We ran GW (G0W0 from PBE) on ε-FeSi in P213 (at 4 GPa) (remark: doubtful) and found that its calculated lowest direct band-gap energy E_dir is 0.181 eV. As measured, FeSi (cubic FeSi (B20), P213) at ambient pressure has a smallest direct gap of 0.07 eV (single crystal, 7 K, spectroscopic ellipsometry).
When tetragonal Na2ZnSnS4 is calculated with r2SCAN+rVV10, the mass density is 3.11 g/cm³, the energy above the convex hull of competing phases is 48 meV per atom and the cohesive energy Ec is 3.45 eV per atom.
We ran AMSET (r2SCAN's bands fitted to HSE06's, with spin-orbit coupling) on CdZnTe2 in P-4m2 (temperature: 300, bands: hse06, carriers: electrons, doping: 19) and found that its thermoelectric power from AMSET for 10¹⁹ electrons/cm³ at 300 K is -83 uV/K, its (S²σ)_max (n-type, T = 300 K, AMSET) is 7.0 μW/(cm K²) and its ZT at optimal n-type doping (T = 300 K, assumed κL) is 0.17.
When LaMgCo4 in No. 186 is calculated with r2SCAN meta-GGA, the mean atomic volume is 15.5 A^3/atom.
We ran r2SCAN meta-GGA on CsBiO2 in C2/c and found that its mean atomic volume is 24.6 A^3/atom.
When K2PdBi2 in No. 63 is calculated with r2SCAN meta-GGA, the calculated minimum direct energy gap is 0.90 eV.
When NaTl2Bi in No. 225 is calculated with r2SCAN meta-GGA, the heat of formation is -0.19 eV per atom.
We ran r2SCAN+rVV10 on Zn2SeCl2 in No. 119 and found that its maximum eigenvalue of the hole effective-mass tensor is 7.88 m_e, its vertical energy spacing from the valence band edge to the next band below is 0.00 eV, its closest approach in energy of the next band to the lowest conduction band in the vicinity of the CBM is 1.85 eV, its minimum splitting between the top two valence bands near the VBM is 0.00 eV, its splitting between the spin-up and spin-down conduction band minima is 0.00 eV and its depth of the highest opposite-spin valence state below the valence band maximum is 0.00 eV.
When Ti2B2C in No. 166 is calculated with DFT (PBE), the shear modulus of elasticity is 225.2 GPa and the Young's modulus E is 518 GPa.
We ran the Bethe-Salpeter equation (on r2SCAN's bands) on Rb2InBrCl2 in No. 139 and found that its total oscillator strength of the first bright excitonic transition is 1.50 per nm³, its E(S1) − E(T1) is 216.7 meV, its f_osc (first bright exciton, optimal polarization) is 2.3 per nm³, its S1 exciton binding energy (BSE) is 0.479 eV, its first bright exciton energy above S1 is 0.000 meV and its energy spacing from the lowest singlet exciton (S1) to the first nondark one is 0.000 meV.
When GdPd2Pt2 in No. 65 is calculated with r2SCAN meta-GGA, the highest magnetic moment on any atom is 7.00 μ_B, the magnetisation μ0M is 0.96 T, the magnitude of the spin polarisation of the Fermi-level density of states is 4 % and the energy of the lowest non-ferromagnetic order relative to the ferromagnetic state is 0.0 meV per magnetic atom.
We ran DFT (PBEsol) on a neutral magnesium vacancy defect (site 1 of 3) in ordered Mg0.5Zn0.5O in No. 156 (supercell size: 36 atoms, reference: pure elements) and found that its formation energy is 8.65 eV.